Simulation summary

[r2SCAN meta-GGA] Re3As7 (#229): formation energy = -0.08 eV/atom [experiment: formation enthalpy = -22.8 kcal/mol (298 K)]
[r2SCAN+U] LaFeF6 (P3): calculated E_g = 3.96 eV
[Stillinger-Weber (force field)] CdTe, +1.5% [001] uniaxial strain: volume per atom = 34.6 Å³ per atom [experiment: unstrained CdTe (F-43m): volume = 34.01 Å³/atom (diffraction)]
[DFT (PBE)] TiTa2Os5B2 (P4/mbm): net magnetization = 0.00 μ_B/atom
[the Bethe-Salpeter equation (on r2SCAN's bands)] NaLi2AlF6 (Pc), gap: HSE06: BSE binding energy of the lowest singlet exciton = 1.863 eV, energy difference ΔE between the first non-dark singlet state and the lowest singlet state = 0.000 meV, exciton singlet–triplet splitting = 206.0 meV
[r2SCAN meta-GGA] AlMnTi (#38): calculated density = 4.73 g/cm3, crystal binding energy relative to isolated atoms = 4.14 eV/atom, total density of states (TDOS) at E_F = 0.69 per eV per atom
[r2SCAN+U] ZrFeF6 (#71): net magnetization = 0.00 μ_B/atom
[r2SCAN meta-GGA] Be2OsNi (#225): calculated density = 11.28 g/cm3, crystal binding energy relative to isolated atoms = 5.31 eV/atom, total density of states (TDOS) at E_F = 0.446 per eV per atom